| Crystal | Space group | Method | Remark | Result | experiment |
|---|---|---|---|---|---|
| CoNi2Zn | I4/mmm | PBEsol+DMFT | - | electronic heat capacity coefficient 134.44 mJ/(mol K²) | - |
| SbTeSe glass (atomic ratio Sb:Te:Se = 17:51:32) | - | r²SCAN+rVV10 | a learned potential made the glass | vibrational entropy at 300 K 5.88 k_B per atom; zero-point vibrational energy (ZPVE) 18.5 meV per atom | - |
| GdFe₂Si₂ | I4/mmm, #139 | PBEsol+DMFT | - | electronic heat capacity coefficient 13.855 mJ/(mol K²) | - |
| Cu3MnO6 | P21/c | r²SCAN+U | - | energy above the ground-state hull 105 meV per atom; density of states at the Fermi energy 0.20 per eV per atom; bare linear specific-heat coefficient γb 4.8 mJ/(mol K²); theoretical density 5.90 g/cc | - |
| β-Ga2O3 | C2/m | PET-OMAD-S (machine-learned potential) | - | lowest zone-centre optic mode frequency (negative when imaginary) 104.1 cm^-1; mean linear thermal expansivity at 300 K 5.904 ppm/K; Grüneisen parameter at 300 K 0.989; constant-pressure heat capacity at 300 K 94.00 J/(mol K); absolute entropy at 298.15 K 91.00 J/(mol K) | linear thermal expansion coefficient 7 10⁻⁶/K, heat capacity 92.1 J/(mol K) (298.15 K, evaluated compilation), standard entropy 20.31 cal/(mol K) (β, 298 K) |
| Hf₂Ti₃C₄ | C2/m, #12 | r²SCAN+DMFT at 600 K with a fixed double counting | - | magnetic-ion share of the DMFT DOS at the gap edge where that share is smaller (0 if gapless or if a wide band sets the gap) 0.00 %; electronic heat capacity coefficient by DMFT 5.4 mJ/(mol K²) | - |
| Au₂GeBi₂ | P1̄, #2 | r2SCAN meta-GGA | - | energy above the ground-state hull 101 meV per atom; E_coh per atom 2.97 eV atom⁻¹; density of states at the Fermi energy 0.39 per eV per atom; bare linear specific-heat coefficient γb 4.60 mJ/(mol K²); theoretical density 11.98 g/cc; formation energy with SOC 0.102 eV atom⁻¹ | - |
| La6Bi2SbSe3 | C2/m | r²SCAN+rVV10 | - | energy above the ground-state hull 16 meV per atom; E_coh per atom 5.26 eV atom⁻¹; density of states at the Fermi energy 0.46 per eV per atom; bare linear specific-heat coefficient γb 13.2 mJ/(mol K²); theoretical density 6.99 g/cc; formation energy with SOC -1.808 eV atom⁻¹ | - |